Computed values

Mg2Zn2S3Te (space group Amm2, #38), -3.6% uniaxial strain along [010]
functional: PBE0+SOC
mean atomic volume: 23.2 Å^3/atom

K2NaAlH2F4 (space group I4/mmm, #139)
functional: r²SCAN+rVV10
mean atomic volume: 12.9 Å^3/atom

Ru2GeGa (space group P4/mmm, #123)
functional: PBEsol
mean atomic volume: 13.4 Å^3/atom

Y6ZnS4 (space group Cmcm, #63)
functional: r2SCAN
mean atomic volume: 23.0 Å^3/atom

Mg2PtAg (space group P4/mmm, #123)
functional: r2SCAN
mean atomic volume: 16.8 Å^3/atom

FeCo2PdN (space group P4/mmm, #123)
functional: r2SCAN
mean atomic volume: 11.0 Å^3/atom

Ti3Te2O12 (space group R-3, #148)
functional: HSE06
mean atomic volume: 16.5 Å^3/atom

LiI·2H2O (space group P-1, #2)
functional: r²SCAN+rVV10
mean atomic volume: 12.7 Å^3/atom

Ti4Hg2ON (space group P-3m1, #164)
functional: r2SCAN
mean atomic volume: 14.2 Å^3/atom

In5AlP5As (space group P3m1, #156)
functional: GFN1-xTB (tight binding)
mean atomic volume: 25.8 Å^3/atom

In4Al3As2Sb5 (space group R3m, #160), +2% uniaxial strain along [0001]
functional: r2SCAN
mean atomic volume: 31.1 Å^3/atom

CsNaNbOF5 (space group Pbcn, #60)
functional: r2SCAN
mean atomic volume: 17.2 Å^3/atom
measured: volume = 17.12 Å³/atom (153 K, diffraction)

Sr2Ge (space group Fm-3m, #225)
functional: PET-OMAD-S (machine-learned potential)
mean atomic volume: 36.0 Å^3/atom
measured: Sr2Ge (Pnma): volume = 33.67 Å³/atom (diffraction)

wurtzite GaN (space group P63mc, #186)
functional: LDA
mean atomic volume: 11.1 Å^3/atom
measured: volume = 11.52 Å³/atom (diffraction)

KTlHfTiTe4 (space group P2/m)
functional: r2SCAN
mean atomic volume: 31.1 Å^3/atom

MgZn7O8 (space group P3m1, #156)
functional: r2SCAN
mean atomic volume: 11.8 Å^3/atom